{"compound": "B2 calcium oxide", "method": "PBEsol", "V/N [Å³ per atom]": 12.1, "observed": "CaO (Fm-3m): volume 13.91 Å³/atom (diffraction)"}
{"compound": "Mg5ZnO6", "space_group": "P4/mmm", "method": "HSE06", "remark": "doubtful: it includes the strain energy of another functional's geometry", "formation energy from the elements [eV atom⁻¹]": -2.61}
{"compound": "Nb (niobium)", "space_group": "Fd-3m, No. 227", "method": "r2SCAN", "crystallographic density D_x [g/cm^3]": 8.232, "average nearest-neighbour interatomic distance [Å]": 2.865, "a-axis lattice constant [Å]": 7.662, "shortest distance between niobium and a neighbouring atom [Å]": 2.709, "observed": "Nb (bcc (A2), Im-3m): density 8.578 g/cm³ (293 K)"}
{"compound": "Mo2CrB2", "space_group": "P4/mbm", "system": "(100) surface, ending in half a plane of Cr over B", "method": "r2SCAN", "average surface stress (f_xx + f_yy)/2 (positive in tension) [N/m]": 3.1}
{"compound": "Zn2RhSc3", "space_group": "P4/mmm, No. 123", "system": "cell parameters taken from Y3RhZn2", "method": "PBEsol", "minimum optical phonon frequency ω_min at the Γ point (imaginary modes negative) [1/cm]": 63.71}
{"compound": "CaAlSiH", "space_group": "P3m1", "method": "r2SCAN", "upper limit of the phonon spectrum [1/cm]": 1390, "highest LO phonon frequency at Γ [1/cm]": 1376, "DOS-weighted average phonon frequency ω_av [1/cm]": 417, "Debye temperature θ_D from the average phonon frequency [K]": 800, "largest phonon band gap [1/cm]": 443, "energy of zero-point lattice vibrations [meV atom⁻¹]": 77.6}
{"compound": "Na2GeClBr3", "space_group": "Immm", "method": "r2SCAN", "V/N [Å³ per atom]": 30.4}
{"compound": "Y2FeIr3", "space_group": "R-3m", "method": "r2SCAN with spin–orbit coupling", "MAE/V [MJ/m³]": 4.52}